Q: What does r²SCAN+U give for YNiO3 in P63cm?
A: The volume per atom is 12.2 Å³/atom.

Q: What does WC give for intermetallic Ta2Ir in I4/mmm (+2% uniaxial strain along [001])?
A: The volume per atom is 16.7 Å³/atom.

Q: What does PBEsol give for tantalum(V) oxide (Ta2O5) in C2/m (remark: doubtful: a label or description may not fit the structure that was computed)?
A: The volume per atom is 17.9 Å³/atom.
Measurements on Ta2O5 (Pmmm) find a volume of 12.73 Å³/atom (diffraction).

Q: What does r2SCAN give for the indium gallium phosphide In5GaP6 in C2/m?
A: The volume per atom is 20.6 Å³/atom.